Simulation summary

compound & space group & case & functional & remark & result & experiment \\
\hline
Ba2ZrTiO6 & Fm-3m & element: O, temperature: 1200, vacancies: 2 & PET-MAD, by classical dynamics & - & Arrhenius barrier E$_{act}$ for O diffusion at a vacancy fraction of 2% on O sites, by MD with a universal ML force field 0.81 eV & - \\
GaAl2As3 & I-4m2 & - & DFT (PBEsol) & - & V/N 23.0 Å^3/atom & - \\
RuPd$_2$Bi$_3$ & R$\bar{3}$c, #167 & - & DFT (PBE) & - & density of states N(E) averaged over approximately E$_F$ ± 0.4 eV 0.611 states/eV per atom & - \\
vaterite-type YBO3 & C2/c & - & r2SCAN meta-GGA & - & volumetric mass density 4.50 g/cm3; energy above the convex hull of competing phases -83 meV/atom; cohesive energy of the solid 7.14 eV/atom & - \\
BaCu$_2$Se$_2$ & I4/mmm, #139 & -1% biaxial strain parallel to (001) & r2SCAN meta-GGA & - & unit cell dimension a 4.000 Å; lattice constant c 13.29 Å; volumetric mass density 6.593 g/cm3; ⟨d$_{NN}$⟩ 2.673 Å; minimum first-shell distance around Se 2.499 Å; first-shell Se bond distance (max.) 2.499 Å & unstrained BaCu2Se2 (I4/mmm): a = 4.04 Å \\
Zr$_2$TcCd & P4/mmm, #123 & - & r2SCAN meta-GGA & - & magnetization M 0.00 μB per atom & - \\
3C-carborundum & - & -2.4% biaxial strain parallel to (001) & DFT-LDA & - & V/N 9.8 Å^3/atom & unstrained SiC (F-43m): volume 10.35 Å³/atom (diffraction) \\
YGaN$_2$ & P3m1, #156 & - & r2SCAN meta-GGA & doubtful & directionally averaged hole effective mass (harmonic mean) 1.678 m0 & - \\